| Crystal | Symmetry | Theory | Remark | E_f [eV atom⁻¹] | experiment |
|---|---|---|---|---|---|
| Ge3As4 | P-43m, No. 215 | HSE06 | doubtful: it includes the strain energy of another functional's geometry | -0.02 | - |
| chiolite (Na5Al3F14) | - | PBE+D3 | - | -3.27 | formation enthalpy = -7580 kJ/mol (298 K, thermochemical tables) |
| Cu3WO6 | Pa-3, No. 205 | r2SCAN | - | -1.36 | - |
| C14 Laves phase YRe2 | - | r2SCAN | - | -0.23 | formation enthalpy = -32.45 kcal/mol, or -0.4691 eV/atom (298 K) |
| Ir4RhAl5 | P4/m, No. 83 | r2SCAN | - | -1.07 | - |
| Ti3O5(OH)2 | C2/m | rVV10 | - | -2.62 | - |
| AlInSi2O7 | C2 | MACE-MPA-0 (machine-learned potential) | - | -2.70 | - |
| Ir5Zn | P4/mmm, No. 123 | r2SCAN | - | -0.04 | - |